Calculated properties

Within r2SCAN+rVV10 and r2SCAN, ErRbS2 in R-3m is found to have a Froehlich coupling parameter of the electron polaron of 1.92, a binding energy of the electron polaron of 68 meV, an electron polaron effective mass of 0.78 m0, a Fröhlich polaron coupling constant for holes of 2.30, a binding energy of the hole polaron of 82 meV and a hole polaron effective mass of 1.3 m0.
Within rVV10, C10H4Br2N4S4 in P21/c (2 GPa) is found to have a mean atomic volume of 13.5 Å^3/atom. When C10H4Br2N4S4 (P21/c) at ambient pressure is measured, the volume is 15.41 Å³/atom (296 K, diffraction).
InB3O6 in C2 was studied in r²SCAN, where its C11 equals 124 GPa, its C12 equals 100 GPa, its C13 equals 85.3 GPa, its C22 equals 99.3 GPa, its C23 equals 73.5 GPa and its C33 equals 245 GPa.
Au6Ti2Zr in C2/m was studied in r²SCAN, where its mean atomic volume equals 17.8 Å^3/atom.
Within DFT-LDA, GaAlPd5Cd in I4mm (remark: doubtful: it includes the strain energy of another functional's geometry) is found to have a ΔH_f of -0.61 eV per atom.
Within r²SCAN, Sn2Co21B6 in Fm-3m is found to have a mass density of 8.80 g cm⁻³, a cohesion energy of 5.01 eV per atom and a density of states at the Fermi energy of 0.93 per eV per atom.
Within GGA-PBEsol, BaCuSiGe2 in I4mm (remark: doubtful) is found to have a c-axis Drude plasma frequency of 2.345 eV and a ρλ figure of merit for c-axis transport of 66.43 10⁻¹⁶ Ω m².
Within r²SCAN, Mg2K2Si2O7 in P-31m (remark: without LO-TO splitting) is found to have a highest phonon wavenumber at q = 0 (without LO–TO splitting) of 933 cm-1.